DFT results

Task: estimate the DFT (r2SCAN) result for MgB in R-3m.
Answer: plasma frequency ω$_{p}$ 5.75 eV, RMS Fermi velocity 8.29 ×10⁵ m/s, figure of merit ρ$_{0λ}$ 13.7 ×10⁻¹⁶ Ω m², ω$_{p}$,min 4.95 eV, ω$_{p}$,max 6.11 eV and product of bulk resistivity and mean free path (ρ$_{0λ}$) along the optimal axis 12.3 ×10⁻¹⁶ Ω m²

Task: estimate the hybrid DFT (HSE06) result for BaZrN2 in I-42d.
Answer: theoretical minimum direct band gap 3.14 eV and bandgap calculated with spin–orbit coupling (SOC) 3.08 eV
As measured, BaZrN2 (P4/nmm) has a smallest direct gap of 1.99 eV (298 K, diffuse reflectance) and a band gap of 1.97 eV (polycrystal, optical absorption edge).

Q: What does r²SCAN, with independent particles give for C$_{4}$Ga$_{4}$Hf in P-3m1?
A: The film extinction coefficient at 365 nm is 0.88 and the refractive index n of the film at 365 nm is 3.45.

Task: estimate the DFT (r2SCAN) result for La$_{2}$NiRh in P2$_{1}$/m.
Answer: PDOS(E$_{F}$) of lanthanum 5d orbitals per eV per atom of La 0.66, PDOS(E$_{F}$) of lanthanum 4f orbitals per eV per atom of La 0.068, PDOS(E$_{F}$) of nickel 3d orbitals per eV per atom of Ni 0.24 and PDOS(E$_{F}$) of rhodium 4d orbitals per eV per atom of Rh 0.18

Q: What does DFT (r2SCAN) give for Au$_{3}$CaMg$_{2}$ in P4/mmm (remark: metallic, and in good metals electrons carry most of the heat)?
A: The Pugh ratio (K/G) is 2.44, the v$_{l}$ is 3.51 km/s, the transverse speed of sound is 1.81 km/s, the Debye-averaged speed of sound is 2.02 km/s, the Debye temp. is 224 K and the κ$_{ph}$,min is 0.55 W/(m·K).

Task: estimate the r²SCAN+rVV10 with HSE06 band edges result for a Na(100) contact to NaI(100) (remark: this method failed a lab check: a barrier's change between two metals on one substrate).
Answer: n-type Schottky barrier height 0.613 eV and p-type Schottky barrier height 3.86 eV

Task: estimate the r²SCAN+U shifted to the HSE06 gap result for MgNi2O4 in I41/a.
Answer: long-wavelength limit of the optical refractive index n$_{∞}$ 2.41, ion-clamped dielectric constant 5.83, refractive index at 589 nm 2.76, zero-frequency electronic birefringence Δn(0) 0.088, refractive-index anisotropy at 589 nm 0.017 and direct-transition absorption onset at α = 1 × 10⁴ cm⁻¹ 2.41 eV

Task: estimate the r²SCAN+rVV10 shifted to the HSE06 gap result for K2SrThSe4 in P2/m.
Answer: refractive index at 589 nm at 37° to the c axis 2.23, real part of the refractive index for E ∥ b at 589 nm 2.37 and refractive index at 589 nm for light polarized at 19° to a 2.39